Simulation summary

formula  space group  system  theory  remark  result  experimental value
cubic FeBe4Ga  F-43m  -  PBEsol+DMFT at 600 K with a fixed double counting  -  magnetic-ion contribution to the states at the poorer edge of the DMFT gap (0 if there is no gap or a wide band sets it) 0.0 %  -
tetragonal lithium thioantimonate  P-42m  -  DFT-r2SCAN  -  net magnetization 0.00 μB per atom  -
Cs2VF6  I4/mmm  -  r2SCAN+U  -  mean atomic volume 20.2 Å^3/atom  -
NaMgAlP2  P3m1  -  DFT-HSE06  -  ΔHf -0.69 eV per atom  -
rhombohedral InAlN2  R3m  +1.6% isotropic strain within the (0001) plane  WC  -  CBM effective mass 0.12 m0  -
PtCu2Al  P-3m1  -  DFT-PBEsol  -  direction-averaged ρλ 8.883 10⁻¹⁶ Ω m²; in-plane ρ0 × λ (⊥ c) 7.105 10⁻¹⁶ Ω m²; ρ × λ parallel to the c axis 17.78 10⁻¹⁶ Ω m²; polycrystalline Poisson's ratio ν (Hill average) 0.324; speed of sound (longitudinal, polycrystalline) 4.936 km s⁻¹; transverse acoustic velocity vT in polycrystalline form 2.520 km s⁻¹  -
tetragonal SnGeO2  P4/nmm  neutral Li in an interstitial position, supercell of 32 atoms  r2SCAN+rVV10  -  computed largest Eg near the Fermi energy 0.656 eV; computed ε(lowest unoccupied) − ε(highest occupied) 0.000 eV  -
monoclinic Sn2TeSe3  C2/m  -  r2SCAN+rVV10  -  computed band gap Eg 0.33 eV  -
tetragonal ZrNbCN  P4/nmm  superlattice with a 2 + 2 repeat  MACE-MPA-0 (machine-learned potential)  -  GH 149.9 GPa; Hill Young's modulus EH 383.3 GPa; c11 508.2 GPa; c12 243.2 GPa; c13 159.1 GPa; c33 472.9 GPa  -
B2 RhIn  -  -  DFT (LDA)  -  mean atomic volume 15.9 Å^3/atom  volume 16.32 Å³/atom (diffraction)
SnSe with Na impurities at 10^19.6 cm⁻³, grown at 700 °C under conditions corresponding to 1 on a scale from anion-poor (0) to anion-rich (1)  -  -  VASP (PBEsol)  in holes, at the solubility limit  log10 of the doping limit in cm⁻³ 20.87  -
rhombohedral Mn3Fe3O8  R-3m  double counting: fixed, kelvin: 600  PBEsol+DMFT at 600 K with a fixed double counting, paramagnetic  -  DMFT spectral gap in the paramagnetic state 0.0 eV; maximum persistent local magnetic moment along one axis in the paramagnetic state (DMFT) 4.3 μB; maximum instantaneous local moment along a single axis (DMFT) 4.38 μB  -
trigonal Hf3CN2  P-3m1  -  PET-MAD-S 1.6 (machine-learned potential)  -  ΔHf -1.70 eV per atom  -
monoclinic RbGeBrI2  Cm  -  PET-OMat-S (machine-learned potential)  -  lowest optical phonon frequency at Γ (imaginary shown as negative) 13.37 cm⁻¹  -
trigonal SrMg2Sb2  P-3m1  -  PBEsol+D3(BJ)  -  computed band gap Eg 0.88 eV  -
tetragonal Ba2BeN2  I4/mmm  -  DFT-PBEsol  doubtful  harmonic average of the effective mass of holes over crystal directions 0.852 m0  -